crystal	symmetry	case	measured	functional	remark	result
magnetoplumbite-type SrGa12O19	-	-	-	DFT (r2SCAN)	-	dν/dP of the highest-wavenumber mode 5.9 cm-1/GPa; Grüneisen parameter γ_i of the highest-wavenumber mode 1.50; lowest mode Grüneisen parameter γ_i, excluding modes below 50 cm-1 -0.4; bulk modulus 196 GPa
α-NaFeO2-type KBiSe2	-	-	volume = 30.22 Å³/atom (298 K, diffraction)	r²SCAN+rVV10	-	cell volume per atom 30 Å³ per atom
Pr4Si2O7Se3	I41/amd, tetragonal	-	-	DFT (r2SCAN)	-	electron density-of-states effective mass 3.8 m0; N_c at room temperature 1.9e+20 cm^-3; energy distance from the lowest conduction band to the next 0.00 eV; m_h 1.2 m0; m*_DOS,h 1.1 m0; N_V (300 K) 2.8e+19 cm^-3
Si2N2O	Cmc21	P on Si's site	-	DFT (r2SCAN)	-	metastable (0/+) donor level above the valence band 4.61 eV; metastable (-/0) acceptor level above the valence band 3.32 eV; metastable (2-/-) double acceptor level above the valence band 5.57 eV
GaMg2Ge	R3m, rhombohedral	-	-	r²SCAN+SOC	-	density of states N(E) averaged over approximately E_F ± 0.2 eV 0.359 states/eV per atom; average electron speed at the Fermi level 8.340 10⁵ m/s
Am2SnS5	Pbam	-	-	hybrid DFT (HSE06)	-	theoretical band gap 0.3 eV
K2Tl(CO3)2	C2/m, monoclinic	-	-	DFT (r2SCAN)	-	mean atoms-in-molecules (AIM) basin volume for K 18.7 Å³; mean atoms-in-molecules (AIM) basin volume for Tl 22.3 Å³; mean atoms-in-molecules (AIM) basin volume for C 3.4 Å³; mean atoms-in-molecules (AIM) basin volume for O 15.7 Å³
Ga3Mg on amorphous SiO2	-	-	-	DFT (r2SCAN)	a learned potential made the glass	Φ_m,eff 3.649 eV; work function of the separated electrode 3.618 eV; work of separation W_sep without relaxation 0.903 J m-2
Sr2TiAlO6	Fm-3m, cubic	Y_Sr defect, 1/8 substitution	-	BLYP	doubtful: it includes the strain energy of another functional's geometry	ΔE_sub -2.3 eV
La8Rh5Ir	I-4, tetragonal	-	-	DFT (r2SCAN)	-	theoretical band gap 0.0 eV
BiMgTeO6	P-31c, trigonal	electrons	-	r²SCAN+SOC	The undoped crystal's own electrons and holes change the coefficient by 10 μV/K or more up to 10²¹ per cm³ at 300 K, up to 10²¹ at 600 K and up to 10²¹ at 900 K, and the second set's often at heavier doping and lower temperature too. Those values, of which some even have their sign reversed, hang on the overlap, and on giving electrons and holes the same relaxation time. r2SCAN can close a real gap. HSE06 gives these bands no gap	S (900 K, doping 1e+18 cm⁻³) 11 μV K⁻¹; S (900 K, doping 1e+19 cm⁻³) 11 μV K⁻¹; S (900 K, doping 1e+20 cm⁻³) 11 μV K⁻¹; S (900 K, doping 1e+21 cm⁻³) 11 μV K⁻¹
V2MnFe	P4/mmm, tetragonal	-	-	DFT (r2SCAN)	-	CIELAB lightness 75; a* 1; b* coordinate in CIELAB colour space -3; C* 4
LuSc3O6	R3, rhombohedral	-	-	r²SCAN+rVV10	doubtful	hole conductivity effective mass (directional harmonic mean) 1.499 m0
Zr6CdAg	Pm-3, cubic	-	-	DFT (r2SCAN)	-	resistivity ρ at 300 K 56 μΩ·cm
Ta2WAl	P4/mmm, tetragonal	-	-	OFR2	-	theoretical band gap 0.0 eV
NaGaSiS4	Cmcm, orthorhombic	-	-	DFT (r2SCAN)	-	⟨q_Bader⟩(Na) 0.87 e; ⟨q_Bader⟩(Ga) 1.35 e; ⟨q_Bader⟩(Si) 2.71 e; ⟨q_Bader⟩(S) -1.23 e
Y6ScS8	Fm-3m	-	-	DFT (r2SCAN)	-	bulk modulus B 88 GPa
BaSi(PO4)2	C2/m	-	-	DFT (r2SCAN)	-	energy separation between the two highest valence bands 0.22 eV
ordered CaS0.75Se0.25	P4/mmm, tetragonal	pressure: 1.5 GPa	-	DFT-PBEsol	-	total (electronic + ionic) dielectric constant 12
Sc4MgPdCu2	R-3m, rhombohedral	-	-	DFT (r2SCAN)	-	V_zz(Mg) -0.71 ×10²¹ V/m²; EFG asymmetry parameter η at the Mg site 0.00; unsigned quadrupole coupling constant (QCC) of Mg 3.44 MHz; highest nuclear quadrupole resonance frequency of magnesium 1.03 MHz; V_zz(Pd) 2.96 ×10²¹ V/m²; EFG asymmetry parameter η at the Pd site 0.00
rhombohedral LaWN3	-	-	-	DFT (r2SCAN)	-	mean phonon frequency ⟨ω⟩ for La atoms 120 cm⁻¹; mean phonon frequency ⟨ω⟩ for W atoms 178 cm⁻¹; mean phonon frequency ⟨ω⟩ for N atoms 489 cm⁻¹
ordered CuTe0.5Se0.5S	Cmc21, orthorhombic	-	-	r²SCAN shifted to the HSE06 gap	-	long-wavelength index of refraction 3.59; clamped-ion dielectric permittivity ε(∞) 12.9; 589 nm refractive index 4.01; static electronic birefringence 1.160; Δn at 589 nm 1.366; E_onset (direct absorption, α = 1/μm) 1.15 eV
TlPbI3	Cmcm, orthorhombic	structure from r2SCAN with the rVV10 vdW correction	band gap = 2.17 eV (single crystal, UV-vis-IR absorption spectroscopy)	G₀W₀@HSE06	-	theoretical band gap 3.4 eV
Sr4GaAs4	P42/nmc	-	-	r²SCAN+rVV10	-	interband part of Im ε(ω) at a photon energy of 3 eV 6.9; interband part of Im ε(ω) at a photon energy of 5 eV 8.5